Computed values

[r²SCAN+rVV10] NbP2S6 (P1), at 300 K: lattice thermal conductivity within one 100 nm grain (a) = 3.3 W/(m K), lattice thermal conductivity within one 100 nm grain (b) = 3.4 W/(m K), lattice thermal conductivity within one 100 nm grain (c) = 1.4 W/(m K)
[r²SCAN+rVV10] InLiCs2Br6 (#166): electron mass (in the ab plane) = 0.47 m_e, electron mass (along c) = 6.8 m_e
[r²SCAN] OsK2Cs3O6 (#12): electrons per atom (filled shells, O 2p) = 5.0, band centre from the Fermi level (filled shells, O 2p) = -3.36 eV
[HSE06] Re2YbO8 (#164): calculated least direct gap = 1.10 eV, calculated band gap with spin-orbit coupling = 0.59 eV, calculated least direct gap with spin-orbit coupling = 0.59 eV
[r²SCAN+rVV10] a-B5N36Si59 (mass density 2.596 g cm⁻³) (remark: a learned potential made the glass): harmonic heat capacity (100 K) = 0.223 J/(g K), harmonic heat capacity (150 K) = 0.386 J/(g K), harmonic heat capacity (200 K) = 0.523 J/(g K), harmonic heat capacity (250 K) = 0.633 J/(g K), harmonic heat capacity (300 K) = 0.721 J/(g K), harmonic heat capacity (400 K) = 0.846 J/(g K)
[HSE06] Mg3La2Zn3 (R3m), neutral Zn vacancy (site 1 of 3), 32-atom cell: density of states within about 0.4 eV of the Fermi level = 0.373 states/eV per atom
[CAM-B3LYP] SC16 gallium arsenide: calculated smallest direct gap = 2.062 eV [measured: GaAs (F-43m): band gap 1.43 eV (bulk)]
[r²SCAN] Ni5MnGe (#123): formation energy = -0.12 eV/atom
[r²SCAN] PtPd4Sr2Ge3 (#115): interband ε2 (3 eV) = 6.2, interband ε2 (5 eV) = 5.7
[r²SCAN] K2NbCl6 (P-3m1), (0001) surface, 11.3 Å film: mean distance to the nearest neighbour = 2.619 Å, distance between the film's outermost nuclei = 8.599 Å, shortest distance between two atoms = 2.405 Å
[r²SCAN+rVV10] C13H7CdNO5 (#2): electrons per atom (filled shells, C 2p) = 2.6, band centre from the valence band top (filled shells, C 2p) = -5.16 eV, electrons per atom (filled shells, O 2p) = 4.8, band centre from the valence band top (filled shells, O 2p) = -3.20 eV
[PBEsol] Ti3P-type Nb3Si (#86): electron phonon coupling lambda = 0.40, three lowest branches share of lambda = 9 %, superconducting temperature = 0.31 K, superconducting temperature anisotropic = 0.29 K, superconducting temperature by McMillan's formula = 0.35 K, superconducting temperature by Allen and Dynes formula = 0.35 K [measured: superconducting temperature 0.3 K (Ti3P type)]
[r²SCAN] Mo2W3V2 (#12): permittivity at 633 nm (ε1) = -0.49, permittivity at 633 nm (ε2) = 26
[r²SCAN] PdAl2 (Pnma): resistivity times mean free path along worst axis = 27.2 ×10⁻¹⁶ Ω m²
[PBE] KSb (#14): formation energy = -0.44 eV/atom [measured: formation enthalpy -83 kJ/mol (298 K, thermochemical tables)]
[r²SCAN+rVV10] a-Te53Sb33Ge14 (remark: a learned potential made the glass): density = 5.795 g/cm³, Young's modulus = 23.065 GPa, mean coordination = 2.755, mean bond length = 2.844 Å, formation energy = 0.031 eV/atom
[r²SCAN] In2Ni2Ba (#129): interband ε2 (3 eV) = 7.7, interband ε2 (5 eV) = 4.7
[PBEsol] AuPd3Cr (#15), spins alternating (001) planes: density of states within about 0.2 eV of the Fermi level = 0.950 states/eV per atom, largest spin moment on one atom = 3.013 μB, energy relative to the ferromagnetic start = -145.7 meV per Cr atom
[r²SCAN+rVV10] CuTe (001) [Pmmn] on top of AlF3 (0001) [R-3c]: shortest distance across = 3.27 Å, interface dipole = -0.01 eV
[SevenNet-0 (machine-learned potential)] Ti3Mo3Ge2Si (P-62m): bulk modulus = 155 GPa
[r²SCAN+U] CoMgO2 (#11), at 300 K: median free path (heat carriers) = 60 nm, median speed (heat carriers) = 4.3 km/s, median lifetime (heat carriers) = 13 ps
[r²SCAN] CuSmSi(0001) surface (#194), outermost layer half a plane of Sm, subsurface CuSi: surface energy = 1.61 J/m2
[r²SCAN] CaGeSi (R-3m) (remark: metallic, and in good metals electrons carry most of the heat): bulk over shear modulus = 1.57, longitudinal sound speed = 5.76 km/s, transverse sound speed = 3.38 km/s, mean sound speed = 3.74 km/s, Debye temperature = 395 K, minimum lattice thermal conductivity = 0.87 W/(m K)
[r²SCAN+U+rVV10] C2H14CuF8N2O4V2 (#2): hole mass (at 4° from a) = 5.0 m_e
[HSE06] AlCuNi2 (#139), -1% biaxial strain in the (001) plane: volume = 11.3 Å³/atom
[r²SCAN] As2O5 (P41212), at 300 K: cubic forces at classical thermal displacements percent of harmonic = 13, four phonon percent of heat carrying phonons scattering = 12, tunnelling percent of conductivity = 8
[r²SCAN] Pd2SrGeSi (#129): formation energy = -0.73 eV/atom
[r²SCAN] olivine-type YNaGeO4: electronic permittivity = 3.07, ionic permittivity = 5.31, refractive index = 1.75, birefringence = 0.044, reflectance below the gap = 0.075, electronic polarisability = 9.43 Å³ per formula unit
[r²SCAN] CoFeTiSc (#216): colour CIELAB (L*) = 77, colour CIELAB (a*) = 1, colour CIELAB (b*) = -3, colour CIELAB (C*) = 3
[r²SCAN] SnBaSi2O6 (#63), at 600 K: lattice thermal conductivity = 2.0 W/(m K), isotopically pure lattice thermal conductivity = 2.0 W/(m K), lattice thermal conductivity in 100 nm grains = 1.8 W/(m K), lattice thermal diffusivity = 0.84 mm²/s, isochoric heat capacity = 2.43 MJ/(m³ K), heat capacity weighted anharmonic linewidth percent of frequency = 6.6
[Boltzmann equation in PET-MAD, on a structure that the potential relaxed and DFT didn't, with Cd's mass set to 65] CuCdSi3As5 (P1), temperature: 300, mass of: Cd, mass: 65.0: share of the lattice thermal conductivity that is tunnelling between modes at 300 K by the Boltzmann equation in a learned potential, with one element's mass changed = 0.86 %, share of the heat-carrying phonons' scattering that is by four-phonon collisions at 300 K by the Boltzmann equation in a learned potential, with one element's mass changed = 9.3 %, free path beyond which half of the heat is carried at 300 K by the Boltzmann equation in a learned potential, with one element's mass changed = 212.6 nm, lattice thermal conductivity along a at 300 K by the Boltzmann equation in a learned potential, with one element's mass changed = 10.68 W/(m K), lattice thermal conductivity along b at 300 K by the Boltzmann equation in a learned potential, with one element's mass changed = 10.14 W/(m K), lattice thermal conductivity along c at 300 K by the Boltzmann equation in a learned potential, with one element's mass changed = 10.38 W/(m K)
[r²SCAN] copper(II) chromate (#15): calculated least direct gap = 1.02 eV